Simulation summary

## SrZnF4 (I41/a), interstitial Zn, in the growth that favours it most
r²SCAN with HSE06 band edges results
remark: further charges may be stable
formation energy (charge +2, Fermi level at VBM): -8.36 eV
formation energy (charge +1, Fermi level at VBM): -2.24 eV
formation energy (charge 0, Fermi level at VBM): 2.40 eV

## amorphous Hf₀.₁₈₁₈Si₀.₁₈₁₈N₀.₁₈₁₈O₀.₄₅₄₅, Pb substituting for Hf
HSE results
remark: this method failed its lab check in oxides; a learned potential made the glass; the carrier often lies away from the defect
σ[ε(+1/0)] over sites, level referenced to the VBM: 0.30 eV
σ[ε(+1/-1)] over sites, level referenced to the VBM: 0.16 eV
σ[ε(+1/-2)] over sites, level referenced to the VBM: 0.17 eV

## Ni₂K₂Si₂O₇ (C2/m)
r²SCAN+U results
theoretical energy gap: 3.6 eV

## Sn₂BaS₃ (Pm)
r²SCAN+rVV10 results
occupied S 3p band centre relative to the VBM: -2.79 eV

## KInSe (Cmcm)
optB86b-vdW results
mean atomic volume: 29 Å³ per atom

## Mg4RhGa (I4/mcm)
r²SCAN results
C_abs/V of a small sphere in water (400–700 nm): 21 μm²/μm³
C_abs/V of a small sphere in water (700–1350 nm): 4.2 μm²/μm³

## K₂CaC₂O₆ (R3̄m)
r²SCAN0 results
mean atomic volume: 14 Å³ per atom
experimental value: volume 13.83 Å³/atom (diffraction)

## Sr6YRh(BO3)6 (R-3), N on O's site, site 18f at 0.04 0.16 0.39, in the growth that favours it most
r²SCAN with HSE06 band edges results
defect formation energy E^f for a mid-gap Fermi level: 3.30 eV

## tetragonal Ni₃P
r²SCAN results
unscreened Drude plasma energy: 2.69 eV
unscreened plasma energy (minimum over polarisation directions): 2.17 eV
lowest bulk plasmon energy: 21.23 eV
localised surface plasmon Q factor (−ε1/ε2) for 633 nm light: 0.07
fraction of incident sunlight absorbed by an opaque specimen: 43 %
T_vis of a 10 nm film: 26 %

## GeI₂ (P6₃mc)
r²SCAN+rVV10 and r²SCAN results
dimensionless Fröhlich coupling strength for electrons: 1.77
polaron binding energy for electrons: 31 meV
electron polaron effective mass: 0.46 m_e
hole polaron coupling constant (Froehlich alpha): 3.59
E_bind of the hole polaron: 67 meV
polaron-renormalized hole effective mass: 3.6 m_e

## AlMg₂BiO₆ (R3)
r²SCAN results
E above hull: 50 meV per atom
atomization energy per atom: 4.95 eV per atom
density ρ: 5.97 g cm⁻³
SOC-corrected formation energy: -2.271 eV per atom

## TaNO2F6 (C2/m)
BEEF-vdW results
theoretical minimum direct energy gap: 3.224 eV

## Sr₂O₂H₂BrCl (P3m1)
r²SCAN results
mean atomic volume: 19 Å³ per atom

## Ba3Mg4Au4 (I-43m)
r²SCAN results
Bader partial charge averaged over Ba sites: 1.22 e
Bader partial charge averaged over Mg sites: 1.41 e
Bader partial charge averaged over Au sites: -2.32 e

## Cs2NiO2 (I4/mmm)
HSE results
maximum atom-resolved spin moment: 1.459 Bohr magnetons

## C₃H₁₀N₂TeZn (Pbcm), (100) face, terminated by H over CH₂, from the bulk band edges
HSE results
surface electron affinity χ: 0.1 eV

## I-42d MgSiAs2(001) on I-42d CdGeAs2(100), fit 3
r²SCAN+rVV10 results
ideal work of separation: 2.12 J/m²
minimum distance across the interface: 2.29 Å
dipole at the interface: 0.60 eV

## NbCuBi₂O₆ (P2₁/c)
r²SCAN shifted to the HSE06 gap + spin-orbit coupling results
static index of refraction (electronic only): 2.56
optical permittivity ε_opt: 6.56
n(589 nm): 2.80
long-wavelength birefringence: 0.113
Δn at 589 nm: 0.153
photon energy hν at the 1 per micron onset of direct absorption: 2.40 eV

## β-Al₁.₂₅Ga₀.₇₅O₃/β-Al₀.₅Ga₁.₅O₃ on β-Al₀.₅Ga₁.₅O₃(010)
a dielectric-dependent hybrid + spin-orbit coupling results
remark: this method failed a lab check: barrier for holes
barrier height for holes going from the first layer to the second layer: -0.119 eV

## Sn₃In₃Sb₂ (P4̄m2), (101) face
r²SCAN results
surface energy σ: 0.6 J/m²

## HfEr₂S₅ (Pnma), Mg substituting for Er, in the growth environment that most promotes this defect
r²SCAN with HSE06 band edges results
remark: further charges may be stable
defect formation energy E^f for a mid-gap Fermi level: 0.77 eV

## CuCo₂Zr₂ (Immm)
EAM (force field) results
lowest optical phonon frequency at Γ (imaginary shown as negative): 55.96 1/cm

## NiNb₄B (P4/mcc)
r²SCAN results
Bader partial charge averaged over Nb sites: 0.64 e
Bader partial charge averaged over Ni sites: -1.12 e
Bader partial charge averaged over B sites: -1.44 e

## Pd₃RhZr₄ (Pm)
r²SCAN results
spectral width of the hyperbolic regime: 0.00 eV
⟨ε2^inter⟩ (800–2500 nm): 38